DFT results

We ran a learned potential, harmonic, on a structure that the potential relaxed and DFT didn't on Ag1 La1 Mg1 (P6̄m2) and found that its lowest optical phonon at Γ (negative if imaginary) by a learned potential is 79 cm⁻¹, its highest phonon at Γ without the LO shift by a learned potential is 224 cm⁻¹, its lowest phonon among the waves that double the cell (negative if imaginary) by a learned potential is -21 cm⁻¹, its most imaginary phonon (negative, or 0 if there is none) by a learned potential is -21 cm⁻¹ and its top of the phonon spectrum by a learned potential is 232 cm⁻¹. When cotunnite-type SnCl2 (Pnma) is calculated with r2SCAN+rVV10, the volume is 26.9 Å³ per atom. Measurements on it find a volume of 26.49 Å³/atom (diffraction). When L12 PtCu₃ is calculated with DFT-r2SCAN, the volume is 12.5 Å³ per atom. We ran MACE-MPA-0+D3(BJ) (machine-learned potential) on a sheet of Bi2Te3 (two layers, parallel, Te over a deeper Te) and found that its binding energy of the two layers is 0.492 J/m². When Ba1 C2 O6 Zn1 (R3̄) is calculated with r2SCANh, the computed band gap is 5.59 eV. We ran DFT-PBEsol on L12 LaPd₃ (-3.6% biaxial strain in the (001) plane) and found that its resistivity times mean free path, ρλ (in the basal plane) is 18.07 10⁻¹⁶ Ω m², its resistivity times mean free path, ρλ (along c) is 17.32 10⁻¹⁶ Ω m², its energy relative to the unstrained cell is 28.54 meV/atom and its mean in-plane stress, positive in tension is -8.069 GPa. When B1 Ho1 Ir3 (Pm3̄m) is calculated with DFT-PBE, the bulk modulus is 224 GPa. When L10 VIr is calculated with DFT-r2SCAN, the density is 14.71 g/cm³, the cohesive energy is 6.46 eV/atom and the states at Fermi level is 0.784 per eV per atom. When chalcopyrite AgGaTe₂ is calculated with PET-OMAD-S (machine-learned potential), the shear modulus (Hill average) is 17.33 GPa, the Young's modulus (Hill average) is 46.19 GPa, the elastic constant C11 is 61.95 GPa, the elastic constant C12 is 39.60 GPa, the elastic constant C13 is 38.43 GPa and the elastic constant C33 is 57.89 GPa. When Mo2CGe (P-6m2) is calculated with DFT-r2SCAN, the resistivity at 300 K is 23.5 μΩ cm. We ran DFT-r2SCAN on As2 Ca1 Cu2 Na2 (Pm) and found that its volume is 23.5 Å³ per atom. We ran DFT-HSE06 on Ge3 Ir2 Te3 (R3̄) and found that its computed least direct gap is 0.89 eV and its computed band gap with spin-orbit coupling is 0.90 eV. We ran DFT-r2SCAN on Al3 As2 Sb1 (P3m1) and found that its computed smallest direct gap is 1.046 eV. When Ga1 Na1 O1 Se1 (R3m) is calculated with DFT-r2SCAN, the density is 3.44 g/cm³, the energy above competing phases is 6 meV/atom and the cohesive energy is 3.86 eV/atom. When Ge1 La1 Pt1 (P6̄m2) is calculated with DFT-r2SCAN, the energy of formation is -1.18 eV per atom. We ran RPBE on a S_{N} center (next to 3 Al and 3 Sc) in Al1 In1 N3 Sc1 (P3m1) (1 in 12) and found that its computed widest gap near the Fermi level is 1.638 eV and its computed gap between filled and empty levels is 0.000 eV. We ran SevenNet-l3i5+D3(BJ) (machine-learned potential) on RbN3 (R-3m) and found that its energy of formation is -0.27 eV per atom. Measurements on RbN3 (I4/mcm) find a formation enthalpy of -0.2929 kJ/mol (thermochemical measurement). We ran DFT-r2SCAN on Ir1 P1 W1 (P6̄2m) (no spin) and found that its computed band gap is 0.00 eV. We ran VASP (PBEsol) on the Σ5(210) grain boundary in tungsten with segregated boron and found that its work of separation is 6.34 J/m², its segregation energy is -4.79 eV per solute, its embrittling potency is -1.12 eV per solute and its segregation energy of the least bound solute is -4.79 eV. When H3 La1 Rh1 (Pm3̄m) is calculated with DFT-PBE, the energy of formation is -0.56 eV per atom. When Ir1 Si1 (Pm3̄m) is calculated with SevenNet-0 (machine-learned potential), the energy of formation is -0.40 eV per atom. As measured, Ir1 Si1 (Pnma) has a formation enthalpy of -134 kJ/mol (298 K). We ran GW (G0W0@r2SCAN) on H3 Li1 Mg1 (R3c) and found that its computed band gap is 6.64 eV. We ran DFT-PBE on Ga6 K1 Y2 (P6/mmm) and found that its density is 4.91 g/cm³, its energy above competing phases is 38 meV/atom, its cohesive energy is 3.24 eV/atom and its states at Fermi level is 0.58 per eV per atom. We ran DFT-r2SCAN on C2 O6 Tl1 Y1 (R3̄) and found that its density is 4.67 g/cm³, its energy above competing phases is 13 meV/atom and its cohesive energy is 5.92 eV/atom. We ran a fit to the RPA's screening (on r2SCAN's bands) on As1 Fr2 I6 Na1 (Fm3̄m) and found that its inverse range of the screening is 1.11 Å⁻¹. When a 2D sheet of Se4 Sn1 Ti1 (C2/m) (1 layer) is calculated with PBE+D3(BJ), the cleavage energy is 0.41 J/m². We ran DFT-r2SCAN on B1 Ca2 I1 N2 (R3̄m) and found that its energy of formation is -1.49 eV per atom. When O2 Ru1 (P4₂/mnm) (+2.25% uniaxial strain along [110], other dimensions held) is calculated with GFN1-xTB (tight binding), the energy relative to the unstrained cell is 4.977 meV/atom and the uniaxial stress, positive in tension is 5.576 GPa. We ran DFT-r2SCAN on Li1 O2 Sc1 (I4₁/amd) and found that its volume is 10.1 Å³ per atom. We ran DFT-r2SCAN on delafossite CuCoO₂ (R3̄m) (temperature: 300) and found that its share of the heat-carrying phonons' scattering that is by four-phonon collisions at 300 K by the Boltzmann equation in r2SCAN is 12 % and its free path beyond which half of the heat is carried at 300 K by the Boltzmann equation in r2SCAN is 126.4 nm. When DySe (Fm-3m) is calculated with DFT-PBE, the density is 8.41 g/cm³, the energy above competing phases is -129 meV/atom and the states at Fermi level is 0.50 per eV per atom. When CuAu-ordered CuInS₂ is calculated with DFT-r2SCAN, the computed band gap is 0.32 eV. Experiment gives CuInS2 (phase not stated) a band gap of 1.45 eV (photocathode material).